PBE0 gives Sr2HfO4 (space group P42/ncm) a calculated energy gap of 6.2 eV. HSE06 gives SnZrO₄ (space group P4̄m2, No. 115) ((1,1) superlattice) a calculated energy gap of 3.5 eV. In the lab, BN (R3m) shows an optical gap of 5.95 eV (3-layer polytype, 8 K, micro-photoluminescence). HSE06 predicts that r-BN has a calculated energy gap of 5.4 eV. optB86b-vdW gives Co₂TaAs₂ (space group P3̄m1, No. 164) a calculated energy gap of 0.0 eV.